First-principles data

With a Pourbaix diagram (r²SCAN, with tabulated energies of ions and oxides), we obtain for AlHg2LiO4 (space group P2/c) (pH: 7) an aqueous decomposition free energy ΔG_pbx at 1.23 V and pH 7 of 0.22 eV atom⁻¹ and a fraction of non-O, non-H atoms dissolved or released as gas at pH 7 and 1.23 V of 75 %.